{"formula": "calcite-type aluminum orthoborate", "xc": "r2SCAN", "remark": "without LO-TO splitting", "maximum zone-center phonon frequency (no LO-TO splitting) [cm-1]": 1265}
{"formula": "ZnY₂F₈", "sg": "C2/m", "xc": "r2SCAN", "remark": "without LO-TO splitting", "maximum zone-center phonon frequency (no LO-TO splitting) [cm-1]": 582}
{"formula": "ordered NaGaS₁.₅Se₀.₅", "sg": "C2", "xc": "HSE06", "remark": "without LO-TO splitting", "maximum zone-center phonon frequency (no LO-TO splitting) [cm-1]": 371}
{"formula": "NbW₃", "sg": "Fm-3m", "xc": "PBEsol", "remark": "without LO-TO splitting", "maximum zone-center phonon frequency (no LO-TO splitting) [cm-1]": 247}
{"formula": "AuRhO₂", "sg": "P6₃/mmc", "xc": "r2SCAN", "remark": "without LO-TO splitting", "maximum zone-center phonon frequency (no LO-TO splitting) [cm-1]": 645}
{"formula": "MgZrNi", "sg": "P-62m", "xc": "SevenNet-l3i5 (machine-learned potential)", "remark": "doubtful: it relaxed to a cell whose proportions differ from the given one's by over 8%; without LO-TO splitting", "maximum zone-center phonon frequency (no LO-TO splitting) [cm-1]": 314}
{"formula": "HfS₂ (hafnium disulfide)", "sg": "R-3m", "xc": "r²SCAN+rVV10", "remark": "without LO-TO splitting", "maximum zone-center phonon frequency (no LO-TO splitting) [cm-1]": 334, "experiment": "HfS2 (1T, P-3m1): highest zone-centre phonon 340.2 cm⁻¹ (300 K, Raman scattering)"}
{"formula": "Be3MgSeTe3", "sg": "R3m", "case": "-2.4% uniaxial strain along [0001]", "xc": "PBEsol", "remark": "without LO-TO splitting", "maximum zone-center phonon frequency (no LO-TO splitting) [cm-1]": 551}
{"formula": "K₂LiIrH₆", "sg": "P-3m1", "xc": "r2SCAN", "remark": "without LO-TO splitting", "maximum zone-center phonon frequency (no LO-TO splitting) [cm-1]": 2004}
{"formula": "Cu2NiMn3O8", "sg": "R-3m", "xc": "r²SCAN+U", "remark": "without LO-TO splitting", "maximum zone-center phonon frequency (no LO-TO splitting) [cm-1]": 624}
{"formula": "Sr₂Mn₂OSe₂F₂", "sg": "I4/mmm", "xc": "HISS", "remark": "without LO-TO splitting", "maximum zone-center phonon frequency (no LO-TO splitting) [cm-1]": 458}
{"formula": "Al2B3N5", "sg": "Imm2", "xc": "r2SCAN", "remark": "without LO-TO splitting", "maximum zone-center phonon frequency (no LO-TO splitting) [cm-1]": 1067}
{"formula": "RbClF₂", "sg": "R-3m", "case": "in the CsClF₂ lattice", "xc": "r2SCAN", "remark": "without LO-TO splitting", "maximum zone-center phonon frequency (no LO-TO splitting) [cm-1]": 443}
{"formula": "TaZr₂", "sg": "Cmmm", "xc": "PET-OMat-S (machine-learned potential)", "remark": "without LO-TO splitting", "maximum zone-center phonon frequency (no LO-TO splitting) [cm-1]": 181}
{"formula": "Cu₂GeS₃ (copper germanium sulfide)", "sg": "Imm2", "case": "uniaxial strain ε = -0.75% along [010]", "xc": "PBEsol", "remark": "without LO-TO splitting", "maximum zone-center phonon frequency (no LO-TO splitting) [cm-1]": 390}
{"formula": "V₂Ir", "sg": "I4/mmm", "xc": "PET-OMat-S (machine-learned potential)", "remark": "without LO-TO splitting", "maximum zone-center phonon frequency (no LO-TO splitting) [cm-1]": 340}